Calculated properties

## chalcopyrite copper indium telluride
r²SCAN results
volume: 30 Å³/atom
lab value: volume 29.33 Å³/atom (diffraction)

## Y3TeI7 (P3m1, No. 156)
r2SCAN+rVV10 results
energy above hull: 18 meV/atom
cohesive energy: 3.95 eV/atom
density: 4.77 g/cm³
formation energy with spin-orbit coupling: -1.598 eV/atom

## NaPdH2F8 (P-1, No. 2)
r2SCAN+rVV10 results
hole mass (along [1−10]): 2.6 m_e
hole mass (at 5° from [110]): 9.6 m_e

## BaMgAu2Sn (I-4m2)
r²SCAN results
remark: without LO-TO splitting
highest zone-center phonon: 199 cm-1

## Ba6IrP2Br3 (C2/m, No. 12), 600 K
r2SCAN+rVV10 results
cubic forces at classical thermal displacements percent of harmonic: 28
four phonon percent of heat carrying phonons scattering: 20
tunnelling percent of conductivity: 22

## CaBi2Te4 (R-3m, No. 166)
r2SCAN+rVV10 results
mean on site force constant (Ca): 64 N/m
mean on site force constant (Bi): 76 N/m
mean on site force constant (Te): 69 N/m

## potassium tetraselenoantimonate (R3c, No. 161)
HSE results
electronic permittivity: 4.27
refractive index: 2.07
birefringence: 0.019
reflectance below the gap: 0.121
electronic polarisability: 31.3 Å³ per formula unit

## Sc3IrAl3Si2 (P-62m, No. 189)
r²SCAN results
states at Fermi level with spin-orbit coupling: 0.28 per eV per atom
cohesive energy with spin-orbit coupling: 5.20 eV/atom

## m-hafnium oxide, N_O-Nb_Hf associate
PBE0 results
binding energy (positive if they attract) (N_O(+4) + Nb_Hf(+1) → N_O–Nb_Hf(+5)): -0.80 eV
binding energy (positive if they attract) (N_O(+2) + Nb_Hf(+1) → N_O–Nb_Hf(+3)): -0.40 eV
binding energy (positive if they attract) (N_O(-1) + Nb_Hf(+1) → N_O–Nb_Hf(0)): 0.71 eV
binding energy (positive if they attract) (N_O(-1) + Nb_Hf(0) → N_O–Nb_Hf(-1)): 0.14 eV
binding energy (positive if they attract) (N_O(-1) + Nb_Hf(-1) → N_O–Nb_Hf(-2)): -0.24 eV

## TiMoSe2Te2 (C2/m, No. 12)
LDA results
remark: doubtful: it includes the strain energy of another functional's geometry
formation energy: -0.6 eV/atom

## ordered Hg0.25Cd0.75Se (P-43m, No. 215)
r²SCAN results
Frohlich mass (hole): 0.60 m_e
Frohlich mass (electron): 0.059 m_e

## KSb(PO4)2 (R-3, No. 148)
HSE results
theoretical least direct gap: 5.39 eV
theoretical band gap with spin-orbit coupling: 5.22 eV
theoretical least direct gap with spin-orbit coupling: 5.39 eV

## MgHfF6 (Fm-3m, No. 225)
r²SCAN results
electron density of states mass: 1.2 m_e
effective density of conduction states at 300 K: 3.3e+19 per cm³
distance to the next conduction band: 0.05 eV
hole mass: 4.0 m_e
hole density of states mass: 18 m_e
effective density of valence states at 300 K: 1.9e+21 per cm³

## InAl3N2As2 (P3m1)
PBE0 results
theoretical smallest direct gap: 0.436 eV

## Ga2SbS4 (P4/nnc, No. 126), CB electrons
r2SCAN + spin-orbit coupling results
Seebeck coefficient at 600 K (doping 1e+18 per cm³): -718 μV/K
Seebeck coefficient at 600 K (doping 1e+19 per cm³): -520 μV/K
Seebeck coefficient at 600 K (doping 1e+20 per cm³): -321 μV/K
Seebeck coefficient at 600 K (doping 1e+21 per cm³): -120 μV/K

## Y2CTe (R3m, No. 160)
r²SCAN results
states at the Fermi level per eV per atom of its element (Y 4d): 0.047
states at the Fermi level per eV per atom of its element (C 2p): 0.010
states at the Fermi level per eV per atom of its element (Te 5s): 0.00
states at the Fermi level per eV per atom of its element (Te 5p): 0.046

## ScWO4 (C2/m, No. 12), temperature: 300, mass of: Sc, mass: 27.0
Boltzmann equation in r2SCAN, with Sc's mass set to 27 results
mean lattice thermal conductivity at 300 K by the Boltzmann equation in r2SCAN, with one element's mass changed: 15.28 W/(m K)
lattice thermal conductivity in its best direction at 300 K by the Boltzmann equation in r2SCAN, with one element's mass changed: 23.37 W/(m K)
lattice thermal conductivity in its worst direction at 300 K by the Boltzmann equation in r2SCAN, with one element's mass changed: 8.79 W/(m K)
ratio of the best direction's lattice thermal conductivity to the worst's at 300 K by the Boltzmann equation in r2SCAN, with one element's mass changed: 2.66
mean lattice thermal conductivity with one isotope of each element at 300 K by the Boltzmann equation in r2SCAN, with one element's mass changed: 15.34 W/(m K)
mean width of the phonons, as a share of their frequency, at 300 K by the Boltzmann equation in r2SCAN, with one element's mass changed: 1.64 %

## Fe2CoB2 (Immm, No. 71), P = 15 GPa
N12 results
density of states within about 0.2 eV of the Fermi level: 0.806 states/eV per atom
spin polarisation near the Fermi level: -30.47 %
largest spin moment on one atom: 1.444 μB

## CsScSe2 (R-3m, No. 166)
GGA-PBEsol results
elastic constant C13: 25.36 GPa
elastic constant C33: 92.25 GPa
elastic constant C44: 27.72 GPa
Poisson's ratio (Hill average): 0.247
longitudinal speed of sound in a polycrystal: 3.932 km/s
transverse speed of sound in a polycrystal: 2.279 km/s

## Mg3MnTe4 (P-4m2)
r2SCAN+rVV10 and PBEsol+U results
static dielectric constant: 8

## Al4As2O9 (Pbam, No. 55)
r²SCAN results
bulk modulus: 123 GPa

## holmium oxysulfide (P-3m1, No. 164), 600 K
r²SCAN results
median free path (heat carriers): 27 nm
median speed (heat carriers): 2.6 km/s
median lifetime (heat carriers): 10 ps

## Zr4Co2N (Fd-3m)
GGA-PBEsol results
bulk modulus: 171 GPa

## hexagonal lanthanum oxide, Si_La-V_La associate
HSE results
remark: the host may rearrange around Si_La–v_La(-4); Si_La–v_La(-4) may not be converged; Si_La–v_La can rearrange into a lower defect
net spin moment (charge -4): 0 μB

## single-layer SnSe2 in contact with 1T-TaSe2
r2SCAN+rVV10 results
unrelaxed work of separation: 0.253 J/m²
spacing: 3.391 Å
work function of the contact: 4.829 eV

## vanadium pentoxide (Pnma, No. 62)
r2SCAN+rVV10 results
formation energy: -2.5 eV/atom
lab value: V2O5 (Pmmn): formation enthalpy -373 kcal/mol, or -2.31 eV/atom (298 K)

## Y2ZnGa3 (P3m1, No. 156)
r²SCAN results
permittivity at 633 nm (ε1): 6.6
permittivity at 633 nm (ε2): 21

## Li8CaZn4 (I4/mmm, No. 139)
r²SCAN results
shear modulus: 14 GPa
Young's modulus: 36 GPa

## CuInAlTe4 (P4/nmm, No. 129)
r2SCAN+rVV10 results
magnetic moment: 0.0 μB/atom

## Pb(001)–rock salt-type LiCl(001) interface
r2SCAN+rVV10 with HSE06 band edges results
electron barrier: 3.57 eV

## Y2Mn3Ni (R-3m), double counting: fixed, bands: pbesol, kelvin: 600
PBEsol+DMFT at 600 K with a fixed double counting, paramagnetic results
paramagnet's gap by DMFT: 0.0 eV
mass enhancement by DMFT: 1.70
electronic heat capacity coefficient γ by DMFT, per formula unit: 29.0 mJ/(mol K²)
paramagnet's largest lasting local moment along one axis by DMFT: 0.80 μB
largest instantaneous local moment along one axis by DMFT: 2.17 μB

## Cu9Ta8O24 (C2/m)
r²SCAN results
remark: the magnetic order is undecided
largest atomic moment: 0.06 μB
magnetisation: 0.02 T